r²SCAN run on NaBiTi2O6 in I4mm finished: net moment = 0.00 μB/atom
GGA-PBEsol run on SnIn2 in Fm-3m finished: energy of formation = 0.06 eV/atom
r²SCAN run on antiperovskite Lu3InN finished: net moment = 0.00 μB/atom
GGA-PBE run on gadolinium hafnium nitride GdHfN2 in R-3m finished: net moment = 0.00 μB/atom
r²SCAN run on Sr2CO4 in P-3m1 finished: density = 4.61 g/cm³, energy above competing phases = 184 meV/atom, cohesive energy = 5.65 eV/atom
GGA-PBEsol run on zircon-type yttrium phosphate finished: shear modulus (Hill average) = 63.90 GPa, Young's modulus (Hill average) = 167.4 GPa, elastic constant C11 = 271.2 GPa, elastic constant C12 = 31.32 GPa, elastic constant C13 = 97.69 GPa
GGA-PBE run on Hf6O9N2 in P1 finished: density = 9.67 g/cm³, cohesive energy = 7.57 eV/atom
HSE run on mercury tungsten oxide Hg2W2O7 in P-1 finished: calculated least direct gap = 3.58 eV
r²SCAN run on Ca4GeSeS4 in I4 finished: density = 3.14 g/cm³, energy above competing phases = 60 meV/atom, cohesive energy = 4.61 eV/atom
r2SCAN+D4 run on La3Bi5O8Te4 in P4mm finished: net moment = 0.00 μB/atom
GGA-PBEsol run on LuIn3 intermetallic in Pm-3m finished: density of states within about 0.2 eV of the Fermi level = 0.421 states/eV per atom, Drude plasma energy (mean over directions) = 6.647 eV, resistivity times mean free path, ρλ (mean over directions) = 10.63 10⁻¹⁶ Ω m²
r²SCAN run on ThPdSn in P63mc finished: energy of formation = -0.90 eV/atom
GGA-PBEsol run on V2C (divanadium carbide) in P-3m1, at the lattice parameters of Ta2C (remark: doubtful) finished: density of states within about 0.2 eV of the Fermi level = 0.941 states/eV per atom, resistivity times mean free path, ρλ (in the basal plane) = 19.32 10⁻¹⁶ Ω m²
r2SCAN+rVV10 run on half-Heusler LiInSn finished: net moment = 0.00 μB/atom
r²SCAN run on La2HfO5 in C2/c, no spin finished: volume = 15.2 Å³/atom
r2SCAN+U run on ilmenite-type MnSnO3 in R-3 finished: density-of-states mass of the electrons = 0.29 mₑ, electrons' least distance to the next band, among the states near their edge = 3.29 eV, electron mass in the lightest direction = 0.29 mₑ, electron mass in the heaviest direction = 0.32 mₑ, electrons' distance to the next band at their edge = 3.39 eV, density-of-states mass of the holes = 6.06 mₑ
r²SCAN run on V2WOs in Fm-3m finished: density = 14.19 g/cm³, cohesive energy = 6.66 eV/atom, states at Fermi level = 0.46 per eV per atom
spin-polarised G0W0 from HSE06 run on Li4CoTeO6 in C2 finished: margin from the conduction edge up to the lowest empty d level by G0W0 from HSE06 = 0.77 eV
GGA-PBE run on portlandite (calcium hydroxide) finished: density = 2.16 g/cm³, energy above competing phases = -39 meV/atom, cohesive energy = 4.42 eV/atom; vs observed: density = 2.24 g/cm³ (portlandite), cohesive energy = 2097.9 kJ/mol (298 K, enthalpy of atomisation at 298.15 K)
r²SCAN run on Mn2TaGa intermetallic in Fm-3m finished: volume = 14.6 Å³/atom
r2SCAN+D4 run on LiAg in P4/mmm finished: volume = 15.3 Å³/atom; vs observed: LiAg (Pm-3m): volume = 15.90 Å³/atom (diffraction)
HSE run on sodium vanadium nitride NaVN2 in P4/nmm finished: calculated band gap = 0.82 eV
PBE+D3(BJ) run on In3GaSe3S in P3m1, +2.4% biaxial strain in (0001), no Poisson relaxation (remark: without LO-TO splitting) finished: top optical phonon = 259 cm-1
PET-MAD-S 1.6 (machine-learned potential) run on hafnium tantalum niobium nitride HfTaNbN3 in I4mm finished: energy of formation = -1.41 eV/atom
HSE run on copper scandium sulfide CuScS2 in P3m1 finished: calculated least direct gap = 2.69 eV; vs observed: smallest direct gap = 2.3 eV (optical absorption)
HSE run on 1T-HfS2 in P-3m1, +1.12% shear strain between [1-100] and [11-20] finished: calculated smallest direct gap = 2.701 eV
r²SCAN run on Li4ScSeBr5 in C2/m finished: energy of formation = -1.75 eV/atom
r²SCAN run on CuGa3P2S2 in Pmn21 finished: energy of formation = -0.57 eV/atom
HSE06+D3 run on Bi2In2TeSe5 in R3m finished: calculated least direct gap = 0.90 eV, density = 7.38 g/cm³, energy above competing phases = 6 meV/atom
r²SCAN run on Cs2AgAuCl6 in I4/mmm finished: density = 4.37 g/cm³, energy above competing phases = -19 meV/atom, cohesive energy = 2.87 eV/atom
r2SCAN+rVV10 run on lutetium silver telluride LuAgTe2 in R-3m finished: net moment = 0.00 μB/atom
GGA-PBE run on Y6NiI10 in P-1 finished: calculated smallest direct gap = 0.469 eV